Q: What does DFT-HSE06 give for B<sub>2</sub>PSb (space group P-4m2) (shear strain of +1.12% between the [110] and [001] directions)?
A: The theoretical lowest direct bandgap is 1.293 eV.

Q: What does mBEEF give for cesium rubidium copper phosphide (Cs<sub>3</sub>RbCu<sub>2</sub>P<sub>2</sub>) (space group Pm) (biaxial ε<sub>∥</sub> = -3.6%, (100) plane)?
A: The theoretical lowest direct bandgap is 1.373 eV.

Q: What does DFT-HSE06 give for GaBP<sub>2</sub> (space group P3m1) (+1% [1-100] uniaxial strain)?
A: The theoretical lowest direct bandgap is 1.731 eV.

Task: estimate the HSE06+D3(BJ) result for indium hafnium nitride (In<sub>2</sub>HfN<sub>2</sub>) (space group R-3m) (remark: doubtful: the k-points may have missed a band edge, or a crossing of bands).
Answer: theoretical lowest direct bandgap 0.395 eV

Q: What does DFT-HSE06 give for the (100) surface of Hg<sub>3</sub>SSe<sub>2</sub> (space group Cmc2<sub>1</sub>) (19.2-Å-thick slab)?
A: The theoretical lowest direct bandgap is 0.785 eV.

Task: estimate the DFT-HSE06 result for Ca<sub>4</sub>SeTe<sub>3</sub> (space group Cmmm) (-1.5% [010] uniaxial strain).
Answer: theoretical lowest direct bandgap 2.293 eV

Task: estimate the DFT-r2SCAN result for Mg<sub>2</sub>SSe (space group I-42d).
Answer: theoretical lowest direct bandgap 3.643 eV

Task: estimate the HISS+SOC result for stannite Cu<sub>2</sub>ZnGeSe<sub>4</sub> (+3% [110] uniaxial strain).
Answer: theoretical lowest direct bandgap 1.209 eV, elastic strain energy 5.241 meV/atom and uniaxial stress (tension positive) 2.565 GPa
Measurements on unstrained Cu2ZnGeSe4 (I-4) find a band gap of 1.38 eV (powder, diffuse reflectance).